First-principles data

Ba1 S1 Se2 (space group P-421m) was studied in r2SCAN+rVV10, where its C_V,m at 50 K equals 45.2 J/(mol K), its C_V,m at 100 K equals 72.4 J/(mol K), its C_V,m at 200 K equals 89.2 J/(mol K), its C_V,m at 298 K equals 94.4 J/(mol K), its C_V,m at 600 K equals 98.4 J/(mol K) and its C_V,m at 1000 K equals 99.2 J/(mol K).
PdGaTeO6 (space group C2/c) was studied in r2SCAN meta-GGA, where its C_V,m at 50 K equals 18.0 J/(mol K), its C_V,m at 100 K equals 57.6 J/(mol K), its C_V,m at 200 K equals 124.2 J/(mol K), its C_V,m at 298 K equals 163.8 J/(mol K), its C_V,m at 600 K equals 206.1 J/(mol K) and its C_V,m at 1000 K equals 216.9 J/(mol K).
alpha-B6O was studied in r2SCAN meta-GGA, where its C_V,m at 50 K equals 0.7 J/(mol K), its C_V,m at 100 K equals 6.3 J/(mol K), its C_V,m at 200 K equals 35.7 J/(mol K), its C_V,m at 298 K equals 70.7 J/(mol K), its C_V,m at 600 K equals 133.0 J/(mol K) and its C_V,m at 1000 K equals 157.5 J/(mol K). As measured, B0.857143O0.142857 (alloy, R-3m) has a heat capacity of 10.24 J/(mol K) (298.15 K, calorimetric data of Tsagareishvili et al.).
In2 Mg2 Se5 (space group P-3m1) was studied in r2SCAN+rVV10, where its C_V,m at 50 K equals 81.0 J/(mol K), its C_V,m at 100 K equals 152.1 J/(mol K), its C_V,m at 200 K equals 200.7 J/(mol K), its C_V,m at 298 K equals 213.3 J/(mol K), its C_V,m at 600 K equals 221.4 J/(mol K) and its C_V,m at 1000 K equals 223.2 J/(mol K).